Computed values

* BeAlH5 (P21), (201) surface: DFT (r2SCAN) surface formation energy 0.33 J/m²
* monoclinic NbP4O12 (C2/c, No. 15), at 300 K: DFT (r2SCAN) cubic anharmonicity of the forces at classical thermal amplitudes as a percentage of the harmonic term 13
* ZnNi2O4 (I41/a), at 300 K: r2SCAN+U lattice contribution to the thermal conductivity along a within one grain of size 100 nm 10 W m⁻¹ K⁻¹, κL along b in a single 100 nm grain 10 W m⁻¹ K⁻¹, c-axis κph within one 100 nm crystallite 11 W m⁻¹ K⁻¹
* CaNiLiGa (R3m), on the lattice of SrNiLiGa: PET-OMat-S (machine-learned potential) (remark: without LO-TO splitting) highest Γ-point phonon frequency 361 cm⁻¹
* rhombohedral LuBiPo3 (R3m, No. 160): HSE06+D3 computed minimum direct band gap 0.55 eV, ρ 10.00 g cm⁻³, energy above the lowest-energy combination of other phases 16 meV/atom
* triclinic Mn8O13F3 (P1, No. 1): r2SCAN+U heat of formation -1.98 eV per atom
* MnTe (Cmc21), +1.6% uniaxial strain along [100]: hybrid DFT (HSE06) V/N 32.6 A^3/atom [experiment: unstrained MnTe (P63/mmc): volume = 25.25 Å³/atom (diffraction)]
* monoclinic Cu5Au7 (C2/m, No. 12): DFT (r2SCAN) R at λ = 450 nm 53 %, R at λ = 550 nm 63 %, R at λ = 633 nm 70 %, R at λ = 650 nm 73 %
* CsRb2Ir3S6 (Cm): hybrid DFT (HSE06) computed band gap 2.33 eV
* orthorhombic La3CoAg (Pnma, No. 62): DFT (r2SCAN) n(Ag 4d) per atom summed over filled states 9.7, occupied Ag 4d band centre relative to EF -5.13 eV
* tetragonal KH4F5 (I4_1/a, No. 88): DFT (r2SCAN) V/N 12.3 A^3/atom
* triclinic Cu2WO4 (P-1, No. 2), F-for-O substitution, site 2i at 0.49 0.45 0.66, in the growth that favours it most: r2SCAN with HSE06 band edges defect formation energy E^f for a mid-gap Fermi level 1.19 eV
* InGa7As8 (R3m), on the lattice of InGa7P8: HSE12s computed lowest direct bandgap 1.590 eV
* tetragonal Cs2PdSe8 (I4_1/acd, No. 142): hybrid DFT (HSE06) computed band gap 2.22 eV
* monoclinic Zn4(P2S6)3 (C2/m, No. 12), Br-for-S substitution, site 8j at 0.08 0.35 0.34: r2SCAN+rVV10 with HSE06 band edges ZPL position for hole capture by a center of charge 0 1.45 eV, relaxation energy for hole capture in charge state 0 0.88 eV, average vibrational quantum for hole capture by a center of charge 0 22 meV, lower bound to the Huang-Rhys S factor for hole capture at a centre in charge state 0 40.1, classical activation energy for non-radiative capture of a hole by the defect with charge 0 0.09 eV, vertical emission energy for radiative hole capture by the 0 state 0.57 eV
* Na3Rh3PuS8 (R-3m): DFT (r2SCAN) conduction-band effective mass 1.10 mₑ
* monoclinic Zn3Se2S (Cc, No. 9), vacant S site, in the growth that favours it most: r2SCAN with HSE06 band edges defect formation energy E^f for a mid-gap Fermi level 2.08 eV
* monoclinic C12H18Al2Cl6S2 (C2/c, No. 15), self-trapped hole polaron: r2SCAN+rVV10 E_trap 0.25 eV, energy level above the valence band maximum 0.55 eV, distortion energy E_dist 0.30 eV
* orthorhombic Cs2Pd3Se4 (Fmmm, No. 69), hole transport: r2SCAN+SOC (remark: The undoped crystal's own electrons and holes change the coefficient by 10 μV/K or more up to 10¹⁸ per cm³ at 900 K, and the second set's often at heavier doping and lower temperature too. Those values hang on the gap, and on giving electrons and holes the same relaxation time. r2SCAN usually makes a gap too narrow. HSE06 gives these bands a gap of 1.80 eV) Seebeck coefficient S at T = 600 K and doping concentration 1e+18 cm⁻³ 719 uV/K, Seebeck coefficient S at T = 600 K and doping concentration 1e+19 cm⁻³ 520 uV/K, Seebeck coefficient S at T = 600 K and doping concentration 1e+20 cm⁻³ 322 uV/K, Seebeck coefficient S at T = 600 K and doping concentration 1e+21 cm⁻³ 124 uV/K
* melt-quenched amorphous indium-gallium-zinc-oxygen (14.3 at.% In, 14.3 at.% Ga, 14.3 at.% Zn and 57.1 at.% O): r2SCAN+rVV10 (remark: a learned potential made the glass) density 6.09 g cm⁻³
* trigonal Ta2C(10-10) on wurtz-stannite AgCd2GaS4(100): r2SCAN+rVV10 (remark: this method failed a lab check: work of separation) interface separation energy 2.86 J/m²
* (100) monoclinic Ga2AlVO6 surface (C2/c, No. 15), terminated by Ga over O, from the bulk band edges: hybrid DFT (HSE06) conduction band minimum below the vacuum level 3.87 eV
* hexagonal Sc2CSb (P6_3/mmc, No. 194): DFT (r2SCAN) bulk modulus B 106 GPa
* cubic SrCl2(111) on rhombohedral TlBiS2(0001): r2SCAN+rVV10 interface separation energy 0.156 J/m², closest atomic contact across the interface 3.49 Å, interface dipole Δ 0.204 eV